Computed values

At the r2SCAN0 level, scheelite-type BaWO4 (space group I41/a, #88) (remark: without LO-TO splitting) shows a top optical phonon of 978 cm⁻¹. In experiments on BaWO4 (I41/a), the highest zone-centre phonon is 926 cm⁻¹ (scheelite, single crystal, 300 K, Raman scattering).

According to PBEsol+U, CoAl2O4 (space group Fd-3m) has a static permittivity of 9.3. Measurements on it find a static permittivity of 9.34 (polycrystal, microwave dielectric measurement).

At the r2SCAN shifted to the HSE06 gap with spin–orbit coupling level, KTlBr2 (space group P4/mmm, #123) shows a theoretical onset above band gap of 0.05 eV, an onset of direct absorption at 10 per μm of 3.58 eV, a direct absorption at 589 nm of 0.00 per μm and an efficiency of an ideal solar cell 0.5 μm thick by direct absorption of 8.4 %.

At the DFT-r2SCAN level, La2Zn3GaGe4 (space group P-4m2, #115) shows a plasma frequency of 5.01 eV, a rms Fermi velocity of 7.74 ×10⁵ m/s, a resistivity times mean free path of 17.6 ×10⁻¹⁶ Ω m², a lowest plasma frequency of 1.87 eV, a highest plasma frequency of 6.00 eV and a resistivity times mean free path along best axis of 12.8 ×10⁻¹⁶ Ω m².

At the DFT-r2SCAN level, BaZnO2 (space group Pna21, #33) shows a nearest neighbours (Zn–O) of 1.97 Å and a nearest neighbours (Ba–O) of 2.52 Å.

According to HSE06 with spin-orbit coupling where it matters, at 300 K, K7Mg6CdH8F13 (space group P-4m2, #115) (carriers: holes) has a density-of-states mass of the holes in HSE06 of 0.49 mₑ.

According to DFT-r2SCAN, V3W2Cr (space group Cmmm, #65) has an electrons per atom (filled shells, V 3d) of 3.9, a band centre from the Fermi level (filled shells, V 3d) of -1.64 eV, an electrons per atom (filled shells, W 5d) of 5.1, a band centre from the Fermi level (filled shells, W 5d) of -2.25 eV, an electrons per atom (filled shells, Cr 3d) of 5.1 and a band centre from the Fermi level (filled shells, Cr 3d) of -1.68 eV.

At the DFT-HSE06 level, CaLa2ZrO6 (space group R-3, #148) shows a volume of 14.9 Å³ per atom.

According to DFT-r2SCAN, PdPt2Sn4 (space group R-3m, #166) has a field gradient Vzz (Pd) of -9.80 ×10²¹ V/m², a field gradient's asymmetry (Pd) of 0.00, a quadrupole coupling size (Pd) of 156 MHz and a highest NQR line (Pd) of 46.9 MHz.

According to DFT-r2SCAN, Au3As (space group Pmmn, #59) has an elastic constant (C11) of 254 GPa, an elastic constant (C12) of 65.3 GPa, an elastic constant (C13) of 47.7 GPa, an elastic constant (C22) of 70.2 GPa, an elastic constant (C23) of 60.0 GPa and an elastic constant (C33) of 82.9 GPa.

According to DFT-PBEsol, Ag2CuMg (space group Pmm2, #25) has a lowest optical phonon at the zone centre (negative if imaginary) of 105.5 cm⁻¹.

At the MACE-MPA-0+D3(BJ) (machine-learned potential) level, Bi3SbO2Te4 (space group Cm, #8) shows an energy of formation of -0.53 eV per atom.